First ionisation energy
- thallium: 589 kJ/mol
- lead: 716 kJ/mol